{"compound": "orthorhombic ErMgGa3", "space_group": "#74", "method": "PBEsol, harmonic", "lowest optical phonon at Γ (negative if imaginary) by PBEsol [cm⁻¹]": 69, "highest phonon at Γ without the LO shift by PBEsol [cm⁻¹]": 253, "lowest phonon among the waves that double the cell (negative if imaginary) by PBEsol [cm⁻¹]": 46, "most imaginary phonon (negative, or 0 if there is none) by PBEsol [cm⁻¹]": 0, "top of the phonon spectrum by PBEsol [cm⁻¹]": 256, "mean phonon frequency by PBEsol [cm⁻¹]": 145}
{"compound": "NaH", "space_group": "F-43m", "method": "GGA-PBE", "formation energy [eV/atom]": -0.15, "expt.": "NaH (Fm-3m): formation enthalpy -56 kJ/mol, or -0.29 eV/atom (298 K, calorimetry)"}
{"compound": "triclinic P4S5I2", "space_group": "#1", "method": "r2SCAN+D4", "density [g/cm³]": 2.68}
{"compound": "trigonal HgMg3S3Se", "space_group": "#156", "method": "PET-OMat-S+D3(BJ) (machine-learned potential)", "lowest optical phonon at the zone centre (negative if imaginary) [cm⁻¹]": 29.49}
{"compound": "akimotoite (MgSiO3)", "space_group": "R-3", "method": "DFT-LDA", "electron effective mass [m_e]": 0.41}
{"compound": "α-MnAs", "space_group": "#194", "method": "GGA-PBE", "density [g/cm³]": 6.76, "energy above competing phases [meV/atom]": 36, "cohesive energy [eV/atom]": 3.65, "states at Fermi level [per eV per atom]": 0.69, "expt.": "density 6.2 g/cm³ (hexagonal, X-ray diffraction)"}
{"compound": "rhombohedral Cs2Te4O9", "space_group": "#160", "method": "r2SCAN meta-GGA", "formation energy [eV/atom]": -1.17}
{"compound": "orthorhombic CsGeBr3", "space_group": "#31", "method": "r2SCAN+rVV10", "density [g/cm³]": 3.97, "energy above competing phases [meV/atom]": 28, "cohesive energy [eV/atom]": 3.07}
{"compound": "antiperovskite Y3AlC", "method": "r2SCAN meta-GGA", "remark": "only rough, in a semimetal", "ratio of the second-greatest to the greatest of the three principal plasma energies": 1}
{"compound": "hexagonal LiGaAs", "space_group": "#194", "method": "GGA-PBEsol", "Drude plasma energy (mean over directions) [eV]": 5.847, "Drude plasma energy (in the basal plane) [eV]": 4.848, "Drude plasma energy (along c) [eV]": 7.453, "resistivity times mean free path, ρλ (mean over directions) [10⁻¹⁶ Ω m²]": 14.88, "resistivity times mean free path, ρλ (in the basal plane) [10⁻¹⁶ Ω m²]": 19.14, "resistivity times mean free path, ρλ (along c) [10⁻¹⁶ Ω m²]": 10.29}
{"compound": "monoclinic TlNbOCl4", "space_group": "#5", "method": "r2SCAN+rVV10", "volume [Å³/atom]": 23.8}
{"compound": "Ta3NbO8", "space_group": "C2", "method": "r2SCAN meta-GGA", "volume [Å³/atom]": 11.5}
{"compound": "trigonal In2PAs", "space_group": "#156", "system": "(0001) biaxial strain, ε_∥ = +3%, ε_⊥ = 0", "method": "GFN1-xTB (tight binding)", "energy relative to the unstrained cell [meV/atom]": 19.45, "mean in-plane stress, positive in tension [GPa]": 3.557}
{"compound": "wurtzite BP", "space_group": "P63mc", "system": "at 2 GPa", "method": "GFN1-xTB (tight binding)", "hole mass (harmonic mean over directions) [m_e]": 0.297}
{"compound": "trigonal FeNbBr6", "space_group": "#162", "system": "double counting: fixed, kelvin: 600", "method": "PBEsol+DMFT at 600 K with a fixed double counting, paramagnetic", "paramagnet's gap by DMFT [eV]": 0.0, "paramagnet's largest lasting local moment along one axis by DMFT [μB]": 3.5, "largest instantaneous local moment along one axis by DMFT [μB]": 3.57}
{"compound": "B2 NiAl", "method": "PET-MAD-S 1.6 (machine-learned potential)", "remark": "without LO-TO splitting", "highest zone-center phonon [cm-1]": 303}
{"compound": "trigonal BeZnS2", "space_group": "#156", "system": "-3% (0001) biaxial strain", "method": "GGA-PBE", "lattice constant a [Å]": 3.531, "lattice constant c [Å]": 6.112, "density [g/cm³]": 3.486, "mean distance to the nearest neighbour [Å]": 2.154, "shortest distance from Zn to its first shell of neighbours [Å]": 2.275, "longest distance from Zn to its first shell of neighbours [Å]": 2.324}
{"compound": "stannite Cu2ZnSiTe4", "space_group": "#121", "method": "r2SCAN, averaged at 300 K", "mean hole mass [mₑ]": 0.43}
{"compound": "orthorhombic ZrIrGe", "space_group": "#62", "method": "r2SCAN, from the Fermi surface", "mean plasma frequency [eV]": 2.94}
{"compound": "cubic Rh3H8", "space_group": "#221", "method": "isotropic Eliashberg theory in r2SCAN", "superconducting temperature by isotropic Eliashberg theory in r2SCAN [K]": 16.0}
{"compound": "KBO2", "space_group": "Cmc21", "method": "r2SCAN meta-GGA", "density [g/cm³]": 2.37, "energy above competing phases [meV/atom]": 49, "cohesive energy [eV/atom]": 5.60, "expt.": "KBO2 (R-3c): density 2.3 g/cm³ (298 K)"}
{"compound": "rutile-type OsO2", "method": "PET-OMAD-S (machine-learned potential)", "shear modulus (Hill average) [GPa]": 83.01, "Young's modulus (Hill average) [GPa]": 227.3, "elastic constant C11 [GPa]": 307.9, "elastic constant C12 [GPa]": 280.5, "elastic constant C13 [GPa]": 217.7, "elastic constant C33 [GPa]": 618.8}
{"compound": "rorisite (CaFCl)", "space_group": "P4/nmm", "system": "+3% biaxial strain in the (001) plane", "method": "r2SCAN meta-GGA", "volume [Å³/atom]": 17.5, "expt.": "unstrained CaFCl (P4/nmm): volume 17.23 Å³/atom (diffraction)"}
{"compound": "orthorhombic K2CuVSe4", "space_group": "#70", "method": "GGA-PBE", "density [g/cm³]": 3.68, "energy above competing phases [meV/atom]": -40, "cohesive energy [eV/atom]": 3.55}